formula, source, volume of the unit cell
"K2InH2Cl5O (Pnma, Z = 4, diffraction)", measured, "994.3 Å³, or 22.60 Å³ per atom"
"Ba2NiF6 (tetragonal, I4/mmm, 18 atoms per cell)", measured, "268.6 Å³, or 14.92 Å³ per atom"
"Ba2PbO4 (I4/mmm, 14 atoms per cell, diffraction)", measured, "244.2 Å³, or 17.44 Å³ per atom"
"K2PtC4N4Cl2 (P21/c, 26 atoms per cell, diffraction)", measured, "523.8 Å³, or 20.15 Å³ per atom"
"BaTiO3 (tetragonal, P4mm, 5 atoms per cell, powder, X-ray diffraction)", measured, "64.41 Å³, or 12.88 Å³ per atom"
"HfTe3O8 (Ia-3, Z = 8, diffraction)", measured, "1439 Å³, or 14.99 Å³ per atom"
"Rb2CdCl4 (I4/mmm, Z = 2, single crystal, 295 K, single-crystal X-ray diffraction)", measured, "435.3 Å³, or 31.09 Å³ per atom"
"ScS (Fm-3m, Z = 4, 300 K, powder X-ray diffraction)", measured, "138.3 Å³, or 17.29 Å³ per atom"